ThMnFeAl₂ (No. 119); r2SCAN; largest atomic magnetic moment 3.66 μ_B; spontaneous magnetization 0.16 T; absolute spin polarisation at the Fermi level 65 %; energy gain of the FM state over the most stable alternative spin configuration -61 meV per magnetic atom
BaZnF₄ (No. 88); r2SCAN; mean Bader charge on barium atoms 1.74 e; mean Bader charge on zinc atoms 1.47 e; mean Bader charge on fluorine atoms -0.80 e
FePd₁₂Sn₃ (No. 123); r2SCAN; Fe 3d orbital occupancy per atom 6.3; iron 3d band centre (filled states only, Fermi level at zero) -4.16 eV; Pd 4d orbital occupancy per atom 9.4; palladium 4d band centre (filled states only, Fermi level at zero) -2.78 eV; Sn 5s orbital occupancy per atom 1.4; tin 5s band centre (filled states only, Fermi level at zero) -7.62 eV
Cs₃CaInSn₃ (No. 62); r2SCAN; magnetic moment 0.00 μB per atom
Mn₃AlN (No. 221); the RPA on formation and cohesion (on r2SCAN's orbitals) (remark: from α-Mn); energy of formation from the elements within the RPA -0.33 eV atom⁻¹
Sc2(SeO3)2(SeO4) (P21/c); r2SCAN; Sc 3d orbital occupancy per atom 1.1; occupied Sc 3d band center relative to the valence band maximum -3.05 eV; Se 4p orbital occupancy per atom 1.8; occupied Se 4p band center relative to the valence band maximum -4.85 eV; O 2p orbital occupancy per atom 4.9; occupied O 2p band center relative to the valence band maximum -2.47 eV
ScIrCoIn (No. 216); PBEsol; single-crystal elastic constant C44 98.49 GPa; Poisson's ratio (Hill) 0.308; longitudinal wave speed cL in a polycrystal 4.962 km s⁻¹; polycrystalline transverse sound velocity 2.613 km s⁻¹; Debye characteristic temperature from elastic data 349.3 K
wurtzite BeS (P63mc); r2SCAN; total (electronic + ionic) dielectric constant 7.0
AuSn (No. 139); r2SCAN (remark: elastically unstable); second-order elastic constant C11 74.5 GPa; second-order elastic constant C12 84.4 GPa; second-order elastic constant C13 49.9 GPa; second-order elastic constant C33 146 GPa; second-order elastic constant C44 -5.6 GPa; second-order elastic constant C66 51.9 GPa
SrCu₂Ga (No. 166); r2SCAN; energy below which phonons contribute half of the electrical resistivity at 77 K 8.3 meV
KF (Fm-3m); HSEsol; calculated Eg 8.27 eV; vs expt.: band gap 11.0 eV (rock-salt, approximate)
Ti₂TaRh (No. 40); LAK; density of states N(E) averaged over approximately EF ± 0.2 eV 0.965 states/eV per atom
Pb₅SnS₅Se (No. 6), +1% [100] uniaxial strain; MS-PBEl; E_strained − E_unstrained 0.228 meV/atom; uniaxial stress (+ tensile, − compressive) 0.378 GPa
PbSnTe₂ (No. 160), neutral tin vacancy, Sn-rich conditions; r2SCAN+rVV10; formation energy E_f 0.60 eV
manganese(II) fluoride (100)/trigonal silica(011̄1) junction; r2SCAN+rVV10; separation work 0.661 J m⁻²; shortest distance across the interface 1.62 angstrom; interface dipole 0.394 eV
BaCu₃InS₄ (No. 40); r2SCAN + SOC (remark: The undoped crystal's own electrons and holes change the coefficient by 10 μV/K or more up to 10¹⁸ per cm³ at 900 K, and the second set's often at heavier doping and lower temperature too. Those values hang on the gap, and on giving electrons and holes the same relaxation time. r2SCAN usually makes a gap too narrow. HSE06 gives these bands a gap of 2.03 eV); undoped a-axis Seebeck coefficient at 600 K -198 μV/K; undoped a-axis Seebeck coefficient at 900 K -162 μV/K; thermoelectric power of the undoped crystal parallel to the b axis at 600 K -961 μV/K; thermoelectric power of the undoped crystal parallel to the b axis at 900 K -656 μV/K; Seebeck coefficient Sc of the undoped material at 600 K -905 μV/K; Seebeck coefficient Sc of the undoped material at 900 K -625 μV/K
copper dialuminide (101)/trigonal germanium dioxide (101̄1) interface; r2SCAN+rVV10 with HSE06 band edges (remark: this method failed a lab check: a barrier's change between two metals on one substrate); Ec − EF at the interface 0.51 eV; EF − Ev at the interface 4.93 eV
BaIn₂Te₂S₂ (No. 66), calculated at 300 K; r2SCAN+rVV10; κL ∥ a (within one 100 nm grain) 1.6 W m-1 K-1; grain-interior phonon thermal conductivity parallel to b at 100 nm grain size 0.86 W m-1 K-1; intragrain lattice thermal conductivity along c for a grain size of 100 nm 0.72 W m-1 K-1
HP-clinoenstatite MgSiO₃; HSE06; high-frequency dielectric constant 2.74; refractive index n 1.65; Δn 0.015; below-gap reflectance 0.061; electronic dipole polarizability 4.42 Å³ per formula unit; vs expt.: MgSiO3 (enstatite (orthorhombic), Pbca): size of the birefringence 0.009; MgSiO3 (Pbca): electronic permittivity 2.69 (along b, 60 K, polarised infrared reflectance); MgSiO3 (clinoenstatite): refractive index 1.66 (at 589 nm, single listed index)
InF₃ (No. 167); r2SCAN; electron effective mass 0.50 m0
Na₂LiB₅P₂O₁₄ (No. 11); HSE06; calculated Eg 7.26 eV
Sr₂Ni(PO₄)₂ (No. 14); r2SCAN+U and HSE06; high-frequency dielectric constant 2.72; lattice contribution to the static dielectric constant 5.62; refractive index n 1.65; Δn 0.030; below-gap reflectance 0.060; electronic dipole polarizability 15.2 Å³ per formula unit
Hf₃Ir₂Zn (No. 65); r2SCAN; V/N 17.5 A^3/atom
BiAl2Te4 (P4/nnc); r2SCAN+rVV10; compression modulus 22 GPa
Y₂Mg₄C₃Se (No. 164); r2SCAN+rVV10; calculated density 4.07 g/cm3; E_hull (compound itself excluded from the hull) 84 meV/atom; energy of cohesion 4.68 eV atom⁻¹
RuRh2Al3 (P4/mmm); r2SCAN; average interband contribution to Im(ε) in the 800–2500 nm range 22
BaLaCuTeSe2 (Cmcm); r2SCAN+rVV10 (remark: elastically unstable); second-order elastic constant C44 -15.0 GPa; second-order elastic constant C55 24.3 GPa; second-order elastic constant C66 32.2 GPa
Pd₄Pt₃In (No. 12); r2SCAN; Pd 4d orbital occupancy per atom 9.3; palladium 4d band centre (filled states only, Fermi level at zero) -2.68 eV; Pt 5d orbital occupancy per atom 9.0; platinum 5d band centre (filled states only, Fermi level at zero) -2.85 eV; In 5s orbital occupancy per atom 1.1; indium 5s band centre (filled states only, Fermi level at zero) -6.57 eV
KBaPb₂Hf₂TiTaS₁₂ (No. 6), gap: G0W0, wavelength: 248, period: 100, width: 30, height: 150; r2SCAN with the gap of G0W0 from r2SCAN, with independent particles; real part of the film's complex refractive index at 248 nm 2.75; 248 nm k value of the film 1.52
Na₃PuO₄(O₂) (No. 14); r2SCAN; shortest O–O distance 1.46 angstrom; minimum plutonium–oxygen bond distance d_min 1.86 angstrom; minimum sodium–oxygen bond distance d_min 2.32 angstrom
Ti₂Ir₂BiAs (No. 6), iridium vacancy, 1a (0.74, 0, 0.01); r2SCAN with HSE06 band edges; emission FWHM at 300 K for hole capture in charge state 0 0.20 eV
CdMnBr4 (R-3m); r2SCAN+U+rVV10; MFA critical temperature Tc 15 K; Weiss constant θ 15 K; magnon bandwidth 2.7 meV